First-principles data

[DFT (r2SCAN)] CuAu4Zn2Ge [R-3m]: states at the Fermi level per eV per atom of its element (Cu 3d) = 0.091, states at the Fermi level per eV per atom of its element (Au 5d) = 0.070, states at the Fermi level per eV per atom of its element (Zn 3d) = 0.005, states at the Fermi level per eV per atom of its element (Ge 4s) = 0.10, states at the Fermi level per eV per atom of its element (Ge 4p) = 0.37
[DFT (r2SCAN)] TiFeP [Pnma]: shear modulus = 111 GPa, Young's modulus = 273 GPa, Poisson ratio = 0.23, density = 5.93 g/cm³, hydrostatic bulk modulus = 167 GPa, universal anisotropy index = 0.28
[DFT (r2SCAN)] Ca3La2Pt4 [P21/c]: states at Fermi level with spin-orbit coupling = 0.39 per eV per atom, cohesive energy with spin-orbit coupling = 4.87 eV/atom
[DFT (r2SCAN)] BaAg4Ge2 [Cmmm]: states at the Fermi level = 0.37 per eV per atom
[the learned potential PET-MAD, at its own relaxed structure and not DFT's] SrAg [P63/mmc]: volume in a learned potential, at its own relaxed structure = 37.24 Å³ per atom, formation energy in a learned potential, at its own relaxed structures = -0.214 eV per atom, energy above rivals in a learned potential, at its own relaxed structures = 81 meV per atom; vs measured: SrAg (Pnma): volume 31.64 Å³/atom (diffraction)
[hybrid DFT (HSE06)] RbMgRu2O8 [P-3]: sizes of the largest moments within atomic spheres (Ru) = 0.61 μB, sizes of the largest moments within atomic spheres (O) = 0.17 μB
[DFT (r2SCAN)] LaSc2In2 [P4/mbm]: electrons per atom (filled shells, La 5d) = 2.3, band centre from the Fermi level (filled shells, La 5d) = -1.40 eV, electrons per atom (filled shells, La 4f) = 0.1, band centre from the Fermi level (filled shells, La 4f) = -0.98 eV, electrons per atom (filled shells, Sc 3d) = 1.8, band centre from the Fermi level (filled shells, Sc 3d) = -1.37 eV
[r2SCAN+U] CuMg2O3 [Immm]: net moment = 0.0 μB/atom
[DFT (r2SCAN)] BaPd2SnSb [P4/nmm]: electrons per atom (filled shells, Sn 5p) = 2.9, band centre from the Fermi level (filled shells, Sn 5p) = -2.64 eV, electrons per atom (filled shells, Sb 5s) = 1.7, band centre from the Fermi level (filled shells, Sb 5s) = -9.59 eV, electrons per atom (filled shells, Sb 5p) = 3.8, band centre from the Fermi level (filled shells, Sb 5p) = -2.96 eV
[DFT (r2SCAN)] SnSi13 [R3m]: lowest optical phonon at the zone centre (negative if imaginary) = 51.36 cm⁻¹, mean lattice thermal conductivity at 300 K = 55.77 W/(m K), lattice thermal conductivity across the c axis at 300 K = 71.27 W/(m K), mean lattice thermal conductivity at 300 K with a single isotope of each element = 60.72 W/(m K)
[DFT (r2SCAN)] CaPt5B2 [Immm]: interband ε2 (3 eV) = 15, interband ε2 (5 eV) = 6.3
[r2SCAN+rVV10] La6Sb3P2Se [C2/m]: volume = 31 Å³/atom